Computed values

## Ba5Bi3O11 [Amm2]
DFT-r2SCAN results
density: 7.05 g/cm³
energy above competing phases: 75 meV/atom
cohesive energy: 4.64 eV/atom
states at Fermi level: 0.03 per eV per atom

## chalcopyrite copper gallium disulfide [I4̄2d, tetragonal]
DFT-r2SCAN results
shear modulus: 39 GPa
Young's modulus: 103 GPa

## AuNiCa₂N [P4/mmm, tetragonal]
DFT-r2SCAN results
bulk modulus: 84 GPa

## Ru2Si [Pnma]
DFT-r2SCAN results
rms displacement at 298 K (Ru, a): 0.059 Å
rms displacement at 298 K (Ru, b): 0.059 Å
rms displacement at 298 K (Ru, c): 0.058 Å
rms displacement at 298 K (Si, a): 0.082 Å
rms displacement at 298 K (Si, b): 0.065 Å
rms displacement at 298 K (Si, c): 0.072 Å

## TiRhSi [Pnma]
DFT-r2SCAN results
phonon energy below which half of the resistivity at 77 K lies: 16 meV

## SrSb₂S₄ [Cmcm, orthorhombic]
r2SCAN+rVV10 results
quadrupole coupling size (Sb): 54.8 MHz
highest NQR line (Sb): 16.3 MHz

## CrTlK₂Br₆ [P2₁/c, monoclinic]
r2SCAN+U+rVV10 results
volume: 31.7 Å³ per atom

## Ti₈BiO₇ [Cmmm, orthorhombic]
DFT-r2SCAN results
remark: has imaginary modes; without LO-TO splitting
highest zone-center phonon: 563 cm⁻¹

## InSeF [C2/m]
BEEF-vdW results
electron effective mass: 0.26 electron masses

## nickel chlorostannate [P3̄1c, trigonal]
r2SCAN+U+rVV10 results
field gradient Vzz (Ni): 0.193 ×10²¹ V/m²
field gradient's asymmetry (Ni): 0.00
quadrupole coupling size (Ni): 0.756 MHz
highest NQR line (Ni): 0.378 MHz
field gradient Vzz (Sn): 1.12 ×10²¹ V/m²
field gradient's asymmetry (Sn): 0.00

## AcO₂H₂Br [P2₁/m, monoclinic]
DFT-r2SCAN results
electron mass (at 18° from the normal to the bc plane): 0.35 m_e
electron mass (across that direction): 0.34 m_e

## Pd₃Co [Pmmn, orthorhombic]
DFT-r2SCAN results
magnetic moment: 0.76 μB per atom
experiment: Pd3Co (alloy, Fm-3m): saturation moment per atom 0.85 μB (magnetic induction)